Calculated properties

In experiments on MnB4 (monoclinic), the density is 4.45 g/cm³ (theoretical density). Calculations on manganese tetraboride (MnB₄) (#14) with GGA-PBE yield a theoretical density of 4.52 g/cm^3, a formation energy with respect to competing phases of -71 meV/atom, an atomisation energy per atom of 6.07 eV/atom and a density of states at the Fermi level of 0.03 per eV per atom. In the lab, bulk YTaO4 (C2/c) shows a band gap of 5.0 eV (transmittance). With BLYP, we obtain for a (010)-oriented surface of M-yttrium tantalate (#15) (11.1 Å slab) a theoretical electronic band gap of 3.68 eV. Calculations on EuIrGe (I41md) with r²SCAN yield a shear elastic modulus of 23 GPa and a Young's modulus of 64 GPa. Calculations on TiHfCP (P3m1) with r²SCAN yield a formation enthalpy of -0.95 eV/atom. In experiments on FeAs2 (marcasite, Pnnm) at ambient pressure, the band gap is 0.2 eV (single crystal, electrical resistivity). With GGA-PBEsol, we obtain for FeAs2 (Pnnm) (at 10 GPa) a theoretical electronic band gap of 0.23 eV. Calculations on Ba₇BrClF₁₂ (#174) with G0W0 from r²SCAN yield a smallest direct energy gap from single-shot GW with r²SCAN orbitals and eigenvalues of 8.99 eV and a r2SCAN-based G0W0 direct–fundamental gap difference of 0.00 eV. With DFT-LDA, we obtain for half-Heusler TiNiSi (under uniaxial strain of +2.4% in the [001] direction) (remark: doubtful) an electron band mass of 0.90 m_e. Calculations on MgRh₄Ir₄ (#139) with GGA-PBEsol yield a net spin moment of 0.00 Bohr magnetons per atom.